Calculated properties

According to DFT-r2SCAN, AgCd2AlO4 (No. 121) has a quadrupole coupling size (Al) of 0.311 MHz, a highest NQR line (Al) of 0.093 MHz, a field gradient Vzz (O) of -1.78 ×10²¹ V/m², a field gradient's asymmetry (O) of 0.82, a quadrupole coupling size (O) of 1.10 MHz and a highest NQR line (O) of 0.301 MHz. According to r2SCAN+SOC, C6H5F (No. 96) has a valence spin splitting of 0.00 meV and a conduction spin splitting of 0.00 meV. At the DFT-r2SCAN level, Y2Mg3Au2 (C2/m) shows an interband ε2 (3 eV) of 6.9 and an interband ε2 (5 eV) of 5.6. At the r2SCAN with HSE06 band edges level, the V(S) defect in Zn3SeS2 (No. 9) (crystallographic site 4a located at 0.39, 0.25, 0.63) (remark: further charges may be stable) shows an emission width at 300 K (electron capture at charge +1) of 0.59 eV. Experimentally, Na2BaCoV2O8 (P-3m1) has a volume of 13.47 Å³/atom (293 K, diffraction). At the r2SCAN+U level, Na2BaCoV2O8 (No. 147) shows a volume of 13.3 Å³ per atom. At the DFT-r2SCAN level, CsK2FeH6 (I4/mmm) shows a mean electron effective mass of 2.70 electron masses. At the r2SCAN, at 300 K with vibrations level, Re4Al3 (No. 129) shows a volume at 300 K with vibrations by r2SCAN of 14.22 Å³ per atom. At the PET-OMAD-S (machine-learned potential) level, CsTlSe (No. 129) shows a formation energy of -0.71 eV per atom. According to DFT-r2SCAN, Ti6IrAu (Pm-3) has a volume of 16.1 Å³ per atom. In the lab, BaTiS3 (P63/mmc) shows a volume of 22.92 Å³/atom (diffraction). According to DFT-PBEsol, BaTiS3 (Pm-3m) has a volume of 21.5 Å³ per atom. At the DFT-PBEsol level, L12 Mn3Sb shows a density of states within about 0.2 eV of the Fermi level of 0.383 states/eV per atom, a mean Fermi velocity of 2.352 10⁵ m/s, a spin polarisation near the Fermi level of -7.44 % and a largest spin moment on one atom of 2.007 μB. According to r2SCAN+U, YCu2F6 (No. 12) has a states at the Fermi level of 0.42 per eV per atom.